Simulation summary

compound & symmetry & system & functional & calculated energy band gap [eV] & observed \\
\hline
Al$_5$C$_3$N & P6$_3$mc & (10$\bar{1}$0) plane strained biaxially by -1.5% & GW (G0W0 from PBEsol) & 1.46 & unstrained Al5C3N (alloy, P63/mmc): band gap = 2.2 eV \\